First-principles data

FeO6RhSr2 in R-3 / HSE06 / calculated min. direct gap: 0.57 eV
YAgTeS in R-3m / HSE06 / calculated min. direct gap: 2.73 eV / bandgap calculated with spin–orbit coupling (SOC): 2.00 eV / calculated direct band gap with SOC: 2.52 eV
Sc4V2O9 in P-3c1 / HSE06 / calculated min. direct gap: 2.62 eV
AlGaO3 in R32 / GW (G₀W₀@r2SCAN) / calculated min. direct gap: 7.22 eV / QP weight at the VBM: 0.80 / quasiparticle renormalization factor Z at the CBM: 0.85 / bandgap calculated with spin–orbit coupling (SOC): 7.06 eV / calculated direct band gap with SOC: 7.22 eV; vs experiment: AlGaO3 (alloy, R-3c): band gap = 6.45 eV (film, XPS energy-loss onset)